Calculated properties

formula; space group; case; observed; theory; remark; result
MgNi2AsO6; P1; -; -; r2SCAN+U; -; bulk modulus 188 GPa
SrNiF6; #166; O(F), under the most favorable growth conditions for the defect; -; r2SCAN with HSE06 band edges; -; "formation energy with Fermi level at valence band top (charge +1) 1.68 eV; formation energy with Fermi level at valence band top (charge 0) 2.80 eV"
K3TeO3F3; R3; -3% biaxial strain in the (0001) plane; -; r2SCAN; -; mean electron effective mass 0.76 electron masses
HfCuGa; #186; -; -; r2SCAN; -; "elastic constant (C11) 256 GPa; elastic constant (C12) 95.3 GPa; elastic constant (C13) 76.0 GPa; elastic constant (C33) 227 GPa; elastic constant (C44) 103 GPa"
Rb2PdF6; #186; -; -; r2SCAN shifted to the HSE06 gap; -; "refractive index at 589 nm (across c) 1.64; refractive index at 589 nm (along c) 1.62"
P6_3/mmc Mg(0001)/R-3m RbSmO2(0001) junction; -; -; -; r2SCAN+rVV10; this method failed a lab check: work of separation; work of separation 0.223 J/m²
Cs2Ca2Be3F12; P213; -; -; r2SCAN shifted to the HSE06 gap; -; "onset of direct absorption at 10 per μm 10.46 eV; direct absorption at 589 nm 0.00 per μm; efficiency of an ideal solar cell 0.5 μm thick by direct absorption 0.0 %"
Yb7Au3; P63mc; neutral Yb vacancy (site 3 of 3), 40-atom cell; -; PBEsol; doubtful: the average over energy may be far from the value at the Fermi level itself, and can even change the other way; density of states within about 0.4 eV of the Fermi level 6.685 states/eV per atom
Hf4ON; #109; -; -; r2SCAN; -; "quadrupole coupling size (N) 0.422 MHz; highest NQR line (N) 0.322 MHz"
Ag on top of GaP(001); -; -; -; r2SCAN; -; interface energy 1.05 J/m²
Mg4GeSe3S2; #8; -; -; WC; -; hole mass (harmonic mean over directions) 0.210 m_e
ZrFeZn4; F-43m; -; -; r2SCAN; -; "states at the Fermi level per eV per atom of its element (Zr 4d) 0.80; states at the Fermi level per eV per atom of its element (Fe 3d) 0.65; states at the Fermi level per eV per atom of its element (Zn 3d) 0.010"
NaAgIn2Se3Te; #1; -; -; DD-PBE0; -; calculated band gap 1.61 eV
Rh2CoPb; #139; -; -; PET-OMat-S (machine-learned potential); -; volume 15.6 Å³ per atom
C16H16N2Se4; P-1; -; -; HISS; -; "calculated smallest direct gap 2.385 eV; hole mass (harmonic mean over directions) 2.403 m_e"
RaBe(PO4)F; #9; -; -; r2SCAN; -; "hole mass (at 11° from a) 6.7 m_e; hole mass (along b) 9.7 m_e; hole mass (at 11° from the normal to the ab plane) 15 m_e"
HfMnAu4; #123; at p = 16 GPa; -; HSE06; -; net magnetic moment 0.73 μB per atom
Li2Ag2Au2InAl; #115; -; -; r2SCAN; -; "wavelength (dip in reflectance) 500 nm; reflectance (dip in reflectance) 49 %"
Fm-3m ThN(100)/Pbca ZnAs(001) junction, coincidence cell 2; -; -; -; r2SCAN+rVV10; this method failed a lab check: work of separation; work of separation 1.39 J/m²
MnCo2Pd; #99; -; -; PET-OMat-S (machine-learned potential); -; lowest optical phonon at the zone centre (negative if imaginary) 110.5 cm⁻¹
SrBiO3; #146; -; -; r2SCAN shifted to the HSE06 gap; -; "onset of direct absorption at 1 per μm 2.97 eV; calculated onset above band gap 0.05 eV; onset of direct absorption at 10 per μm 2.98 eV; direct absorption at 589 nm 0.00 per μm; efficiency of an ideal solar cell 0.5 μm thick by direct absorption 3.3 %"
InCrO3; #62; -; ordered moment = 2.5 μB (for Cr, at 1.5 K, by neutron diffraction, on a polycrystal); r2SCAN+U; -; "largest spin moment within a sphere 2.41 μB; mean spin splitting in the top 1 eV of filled states 0.017 eV; mean spin splitting in the bottom 1 eV of empty states 0.015 eV; best other order less best altermagnet 3.1 meV per magnetic atom"
Tl2PbVCl6; #2; -; -; HSE06; -; sizes of the largest moments within atomic spheres (V) 2.49 μB
HfSeS/Mo0.25W0.75Te2 vdW heterojunction; -; -; -; r2SCAN+rVV10 with HSE06 band edges; unreliable, as it has next to no gap; electron barrier from the lower sheet into the upper -1.04 eV